{"compound": "MgSeO3", "space_group": "Pnma", "method": "r2SCAN meta-GGA", "bulk modulus K [GPa]": 80}
{"compound": "Sc4BiSb2", "space_group": "I-42d", "method": "r2SCAN meta-GGA", "g(EF) [per eV per atom]": 0.34}
{"compound": "TlPbI3", "space_group": "Cmcm", "system": "holes", "method": "r²SCAN+SOC", "900 K Seebeck coefficient when doped to 1e+18 carriers per cubic centimeter [μV/K]": 712, "900 K Seebeck coefficient when doped to 1e+19 carriers per cubic centimeter [μV/K]": 513, "900 K Seebeck coefficient when doped to 1e+20 carriers per cubic centimeter [μV/K]": 318, "900 K Seebeck coefficient when doped to 1e+21 carriers per cubic centimeter [μV/K]": 135}
{"compound": "Hf6GaP2", "space_group": "P-62m", "method": "r2SCAN meta-GGA", "ΔHf [eV atom⁻¹]": -0.83}
{"compound": "interface of KTa0.25Nb0.75O3 with KTaO3, (001) orientation, at the in-plane lattice constant of KTa0.75Nb0.25O3", "method": "a dielectric-dependent hybrid+SOC", "remark": "this method failed a lab check: barrier for electrons", "conduction-band offset (second layer minus the first layer) [eV]": 0.593}
{"compound": "Cu2MgSnTe4", "space_group": "I-42m", "system": "Cu monovacancy, at the chemical potential limit most favorable to the defect", "method": "r²SCAN+rVV10 with HSE06 band edges", "energy of defect formation with the Fermi level at the gap centre [eV]": 0.21}
{"compound": "Ag3Hg2In3Te8", "space_group": "P-4", "method": "r²SCAN+SOC", "remark": "The undoped crystal's own electrons and holes change the coefficient by 10 μV/K or more up to 10¹⁸ per cm³ at 300 K, up to 10¹⁹ at 600 K and up to 10¹⁹ at 900 K, and the second set's often at heavier doping and lower temperature too. Those values, of which some even have their sign reversed, hang on the gap, and on giving electrons and holes the same relaxation time. r2SCAN usually makes a gap too narrow. HSE06 gives these bands a gap of 0.48 eV", "undoped electrical conductivity over relaxation time along the a axis at 300 K [×10¹⁸ per Ω m s]": 0.096, "undoped electrical conductivity over relaxation time along the a axis at 600 K [×10¹⁸ per Ω m s]": 0.56, "undoped electrical conductivity over relaxation time along the a axis at 900 K [×10¹⁸ per Ω m s]": 1.3, "σc/τ (undoped, 600 K) [×10¹⁸ per Ω m s]": 0.60, "σc/τ (undoped, 900 K) [×10¹⁸ per Ω m s]": 1.4}
{"compound": "tetragonal LaOF (100) with a cubic CaS (100) overlayer, fit 3", "method": "r²SCAN+rVV10", "work per unit area to separate the interface into two free surfaces [J/m2]": 1.07, "minimum distance across the interface d_min [angstrom]": 2.43, "interface dipole [eV]": 1.70}
{"compound": "Y3BiO7", "space_group": "P-1", "system": "electrons", "method": "HSE06+SOC", "maximum power factor per unit relaxation time (PF/τ) at 300 K [×10¹⁰ W/(m K² s)]": 3.3, "maximum power factor per unit relaxation time (PF/τ) at 600 K [×10¹⁰ W/(m K² s)]": 8.3, "maximum power factor per unit relaxation time (PF/τ) at 900 K [×10¹⁰ W/(m K² s)]": 12}
{"compound": "Ca3MnTa3N8", "space_group": "R-3m", "method": "r2SCAN meta-GGA", "total magnetic moment per atom [Bohr magnetons per atom]": 0.00}
{"compound": "ordered Ta1.5Nb1.5Ir", "space_group": "R32", "method": "r2SCAN meta-GGA", "real part ε1 of the complex permittivity for 633 nm light": 0.56, "dielectric loss factor ε″ at 633 nm wavelength": 39}
{"compound": "MgNiSb", "space_group": "Pnma", "method": "r2SCAN meta-GGA", "volume-specific absorption cross-section σ_abs/V of a small sphere in H₂O (400–700 nm) [μm²/μm³]": 14, "volume-specific absorption cross-section σ_abs/V of a small sphere in H₂O (700–1350 nm) [μm²/μm³]": 9.4}
{"compound": "In0.0625Al0.9375N/AlN on In0.0625Al0.9375N(10−10)", "method": "HSE06+SOC", "remark": "this method failed a lab check: barrier for holes", "valence-band offset (first layer minus the second layer) [eV]": 0.170}
{"compound": "BaYMn4P4", "space_group": "P4/mmm", "system": "at 3 GPa", "method": "DFT (PBEsol)", "lattice parameter a [angstrom]": 3.756, "lattice parameter c [angstrom]": 10.98, "ρ [g/cm³]": 6.108, "mean nearest-neighbor separation [angstrom]": 2.398, "minimum first-shell distance around Ba [angstrom]": 3.239, "largest Ba–ligand distance in the first coordination shell [angstrom]": 3.756}
{"compound": "YNb2Co2", "space_group": "I4/mmm", "method": "r2SCAN meta-GGA", "ΔHf [eV atom⁻¹]": -0.01}
{"compound": "Sc6Mg3O", "space_group": "R-3m", "system": "(0001) facet, terminated by a half layer of O, with 3 Sc beneath", "method": "r2SCAN meta-GGA", "WF [eV]": 3.71}
{"compound": "delafossite CuRhO2", "space_group": "R-3m", "system": "Cu monovacancy, at the chemical potential limit most favorable to the defect", "method": "r²SCAN with HSE06 band edges", "remark": "further charges may be stable", "defect formation energy of the -1 charge state for EF at the valence band edge [eV]": 1.71}
{"compound": "ordered Hf0.75Ti0.25Ir", "space_group": "Imm2", "system": "(100) biaxial strain, ε∥ = -1.5%, ε⊥ = 0", "method": "MACE-MPA-0 (machine-learned potential)", "lowest zone-center optical phonon frequency (negative if imaginary) [cm^-1]": 29.04}
{"compound": "CsYMnSe3", "space_group": "Cmcm", "method": "r²SCAN+rVV10", "electron effective mass along the c axis [m0]": 1.5, "me*[100] [m0]": 1.9, "electron mass parallel to the b-axis [m0]": 21}
{"compound": "AgScTe2", "space_group": "P-3m1", "system": "holes", "method": "r²SCAN+SOC", "remark": "The undoped crystal's own electrons and holes change the coefficient by 10 μV/K or more up to 10¹⁸ per cm³ at 300 K, up to 10¹⁹ at 600 K and up to 10²⁰ at 900 K, and the second set's often at heavier doping and lower temperature too. Those values hang on the gap, and on giving electrons and holes the same relaxation time. r2SCAN usually makes a gap too narrow. HSE06 gives these bands a gap of 0.52 eV", "maximum power factor per unit relaxation time (PF/τ) at 300 K [×10¹⁰ W/(m K² s)]": 13, "maximum power factor per unit relaxation time (PF/τ) at 600 K [×10¹⁰ W/(m K² s)]": 34, "maximum power factor per unit relaxation time (PF/τ) at 900 K [×10¹⁰ W/(m K² s)]": 59}
{"compound": "KClF6", "space_group": "R-3", "method": "HSE06 hybrid DFT", "calculated minimum direct energy gap [eV]": 4.486}
{"compound": "HfNiRhIn", "space_group": "F-43m", "system": "on the lattice of HfRuRhIn", "method": "r2SCAN meta-GGA", "lowest zone-center optical phonon frequency (negative if imaginary) [cm^-1]": 110.4}
{"compound": "Co3NiSb12", "space_group": "R-3", "method": "r2SCAN meta-GGA", "total magnetic moment per atom [Bohr magnetons per atom]": 0.05}
{"compound": "orthorhombic lanthanum indate", "method": "vdW-DF-cx", "cell volume per atom [Å^3/atom]": 14.0, "measured": "volume 13.97 Å³/atom (295 K, diffraction)"}